Simulation summary

We ran DFT (LDA) on Nb2 O6 Pb1 (space group C2/m, No. 12) and found that its V/N is 14.3 Å³/atom. Experimentally, Nb2 O6 Pb1 (R3m) has a volume of 13.62 Å³/atom (diffraction).